According to DFT (PBEsol), NbMo5Pt2 in P-4m2 has a N(E) within ~0.2 eV of E_F of 1.081 states/eV per atom, a G_H of 95.78 GPa, a Young's modulus (Voigt–Reuss–Hill average) of 257.5 GPa, a second-order elastic constant C11 of 511.6 GPa, a second-order elastic constant C12 of 165.3 GPa and a second-order elastic constant C13 of 160.4 GPa.

According to DFT (PBEsol), gamma-CuTi-type ZrAg has a N(E) within ~0.2 eV of E_F of 0.562 states/eV per atom and an average band velocity magnitude at E_F of 4.781 10⁵ m/s.

At the DFT (PBE) level, a thin film exposing the (110) face of Mn2PdNi (approximately 8 Å thick, indexed in the unit cell of the ordered structure) shows a N(E) within ~0.2 eV of E_F of 0.555 states/eV per atom, a spin polarization P close to the Fermi level of -23.98 % and a highest spin moment of any atom of 3.866 Bohr magnetons.

According to revPBE, TiTaSiGe in Pmmn (+1.2% biaxial strain in the (100) plane) has a N(E) within ~0.2 eV of E_F of 0.453 states/eV per atom.

According to r2SCAN meta-GGA, B2 CoAl in Pm-3m (at 12 GPa) has a N(E) within ~0.2 eV of E_F of 0.308 states/eV per atom and an average band velocity magnitude at E_F of 3.202 10⁵ m/s.

At the DFT (PBE) level, CaPb2P2 in P-3m1 (on the lattice of CaCd2P2) shows a N(E) within ~0.2 eV of E_F of 0.301 states/eV per atom.

At the DFT (PBEsol) level, LaVBN in P4/nmm shows a N(E) within ~0.2 eV of E_F of 0.750 states/eV per atom, a spin polarization P close to the Fermi level of -31.05 %, a highest spin moment of any atom of 0.261 Bohr magnetons, a G_H of 67.63 GPa, a Young's modulus (Voigt–Reuss–Hill average) of 177.0 GPa and a second-order elastic constant C11 of 224.2 GPa.

According to DFT (PBEsol), half-Heusler MgPtSb in F-43m has a N(E) within ~0.2 eV of E_F of 0.413 states/eV per atom, an average band velocity magnitude at E_F of 8.052 10⁵ m/s, a G_H of 38.72 GPa, a Young's modulus (Voigt–Reuss–Hill average) of 103.1 GPa, a second-order elastic constant C11 of 147.1 GPa and a second-order elastic constant C12 of 78.77 GPa.

At the DFT (PBEsol) level, Hf2InC MAX phase in P63/mmc shows a N(E) within ~0.2 eV of E_F of 0.242 states/eV per atom.

At the r2SCAN meta-GGA level, Mo2AlN in P6_3/mmc shows a N(E) within ~0.2 eV of E_F of 0.652 states/eV per atom.

At the PBE+rVV10L level, WGeSi in I4mm shows a N(E) within ~0.2 eV of E_F of 0.163 states/eV per atom, an average band velocity magnitude at E_F of 4.863 10⁵ m/s, an unscreened plasma energy averaged over polarisation directions of 2.718 eV, a Drude plasma frequency for light polarized in the basal plane of 2.531 eV, an ω_p ∥ c of 3.059 eV and a product of resistivity and electron mean free path, averaged over directions of 44.64 10⁻¹⁶ Ω m².

At the DFT (PBE) level, TiTa2NbGe4 in I-4m2 shows a N(E) within ~0.2 eV of E_F of 0.664 states/eV per atom.

According to DFT (PBEsol), cubic niobium(IV) carbide (biaxially strained by +1.6% in the (111) plane, cell otherwise fixed) has a N(E) within ~0.2 eV of E_F of 0.372 states/eV per atom, an average band velocity magnitude at E_F of 7.949 10⁵ m/s, an unscreened plasma energy averaged over polarisation directions of 7.388 eV, a Drude plasma frequency for light polarized in the basal plane of 7.349 eV, an ω_p ∥ c of 7.468 eV and a product of resistivity and electron mean free path, averaged over directions of 7.252 10⁻¹⁶ Ω m².

According to DFT (PBEsol), ε-titanium dihydride in I4/mmm has a N(E) within ~0.2 eV of E_F of 0.382 states/eV per atom, an average band velocity magnitude at E_F of 2.406 10⁵ m/s, a G_H of 25.84 GPa, a Young's modulus (Voigt–Reuss–Hill average) of 73.33 GPa, an E − E_fluorite of -2.70 meV/atom and a ν (Hill average) of 0.419.

At the DFT (PBE) level, NiAs-type nickel(II) selenide shows a N(E) within ~0.2 eV of E_F of 0.660 states/eV per atom and an average band velocity magnitude at E_F of 4.238 10⁵ m/s.

At the r2SCAN meta-GGA level, BeSnS2 in P-4m2 shows a N(E) within ~0.2 eV of E_F of 0.157 states/eV per atom and an average band velocity magnitude at E_F of 3.274 10⁵ m/s.

According to WC, L12 Ag3In has a N(E) within ~0.2 eV of E_F of 0.291 states/eV per atom and an average band velocity magnitude at E_F of 12.45 10⁵ m/s.

According to optB88-vdW, YNiC2 in Amm2 has a N(E) within ~0.2 eV of E_F of 0.316 states/eV per atom and an average band velocity magnitude at E_F of 3.572 10⁵ m/s.

According to DFT (PBE), TiAgIr2 in P4/mmm (in the TiAgAl2 lattice) has a N(E) within ~0.2 eV of E_F of 0.894 states/eV per atom and an average band velocity magnitude at E_F of 2.783 10⁵ m/s.

According to DFT-LDA, CuAl5 in P4/mmm has a N(E) within ~0.2 eV of E_F of 0.397 states/eV per atom.

According to DFT (PBE), Ag2In2SnSb in P-4m2 has a N(E) within ~0.2 eV of E_F of 0.372 states/eV per atom.

According to DFT (PBEsol), ScAg4 in I4/m has a N(E) within ~0.2 eV of E_F of 0.347 states/eV per atom, a G_H of 44.06 GPa, a Young's modulus (Voigt–Reuss–Hill average) of 116.9 GPa, a second-order elastic constant C11 of 153.2 GPa, a second-order elastic constant C12 of 85.18 GPa and a second-order elastic constant C13 of 98.50 GPa.

According to DFT (PBEsol), NbMoN2 in Imm2 (in the WMoN2 lattice) has a N(E) within ~0.2 eV of E_F of 0.343 states/eV per atom, an average band velocity magnitude at E_F of 5.355 10⁵ m/s, an unscreened plasma energy averaged over polarisation directions of 5.232 eV and a product of resistivity and electron mean free path, averaged over directions of 10.29 10⁻¹⁶ Ω m².

In the lab, FeB (Pnma) shows an ordered moment of 1.1 μB (for Fe, 4 K, magnetisation). According to DFT (PBE), beta-iron monoboride in Pnma (ferromagnetic order) has a N(E) within ~0.2 eV of E_F of 0.793 states/eV per atom, a spin polarization P close to the Fermi level of -70.88 % and a highest spin moment of any atom of 1.245 Bohr magnetons.

According to WC, Mn2CoNi in P4/mmm has a N(E) within ~0.2 eV of E_F of 0.902 states/eV per atom, an average band velocity magnitude at E_F of 2.461 10⁵ m/s, a spin polarization P close to the Fermi level of 41.92 % and a highest spin moment of any atom of 3.065 Bohr magnetons.

At the DFT (PBEsol) level, ε-HfH2 in I4/mmm shows a N(E) within ~0.2 eV of E_F of 0.168 states/eV per atom, a G_H of 35.34 GPa, a Young's modulus (Voigt–Reuss–Hill average) of 98.54 GPa, a second-order elastic constant C11 of 259.9 GPa, a second-order elastic constant C12 of 107.2 GPa and a second-order elastic constant C13 of 123.1 GPa.

Measurements on NbIr (P4/mmm) find a Young's modulus of 268 GPa (L1_0). At the DFT (PBEsol) level, CuAu-type NbIr shows a N(E) within ~0.2 eV of E_F of 0.792 states/eV per atom, an average band velocity magnitude at E_F of 6.356 10⁵ m/s, a G_H of 116.7 GPa, a Young's modulus (Voigt–Reuss–Hill average) of 307.7 GPa, a second-order elastic constant C11 of 469.4 GPa and a second-order elastic constant C12 of 145.4 GPa.

At the optB88-vdW level, NbP (niobium monophosphide) in P-6m2 shows a N(E) within ~0.2 eV of E_F of 0.316 states/eV per atom and an average band velocity magnitude at E_F of 2.992 10⁵ m/s.

According to DFT (PBE), TaGa2 in P6/mmm has a N(E) within ~0.2 eV of E_F of 0.530 states/eV per atom and an average band velocity magnitude at E_F of 4.324 10⁵ m/s.

At the DFT (PBEsol) level, ZrTiC2 in P4/mmm shows a N(E) within ~0.2 eV of E_F of 0.158 states/eV per atom, an average band velocity magnitude at E_F of 4.990 10⁵ m/s and a ΔE (vs. C2/m phase) of 22.11 meV/atom.

According to WC, CaZn2Sb2 in P-3m1 has a N(E) within ~0.2 eV of E_F of 0.042 states/eV per atom.

At the DFT (PBEsol) level, tetragonal LaC2 in I4/mmm (+2% uniaxial strain along [110], other dimensions held) shows a N(E) within ~0.2 eV of E_F of 0.338 states/eV per atom, an average band velocity magnitude at E_F of 7.268 10⁵ m/s, an unscreened plasma energy averaged over polarisation directions of 5.708 eV, a product of resistivity and electron mean free path, averaged over directions of 12.39 10⁻¹⁶ Ω m², an E_strain of 3.462 meV/atom and a uniaxial stress (+ tensile, − compressive) of 3.246 GPa.